## Cs$_2$SrCaBr$_6$ (P2$_1$/c)
an estimate of Ce³⁺'s light (PBEsol ΔSCF and a learned potential's force constants) results
estimated Stokes shift for trivalent cerium: 0.16 eV
estimated spectral width of each of the two luminescence bands of trivalent cerium at 300 K: 153 meV

## Li$_{10}$SrLa$_4$Al$_4$SiO$_{20}$ (Cm)
an estimate of Ce³⁺'s light (PBEsol ΔSCF and a learned potential's force constants) results
estimated Stokes shift for trivalent cerium: 0.23 eV
estimated spectral width of each of the two luminescence bands of trivalent cerium at 300 K: 198 meV

## Na$_3$YI$_2$Br$_4$ (P2$_1$/c)
an estimate of Ce³⁺'s light (r²SCAN+U ΔSCF and a learned potential's force constants) results
estimated Stokes shift for trivalent cerium: 0.08 eV
estimated spectral width of each of the two luminescence bands of trivalent cerium at 300 K: 110 meV

## Lu$_2$Si$_2$O$_7$ (P4$_3$2$_1$2)
an estimate of Ce³⁺'s light (r²SCAN+U ΔSCF and a learned potential's force constants) results
estimated Stokes shift for trivalent cerium: 0.49 eV
estimated spectral width of each of the two luminescence bands of trivalent cerium at 300 K: 285 meV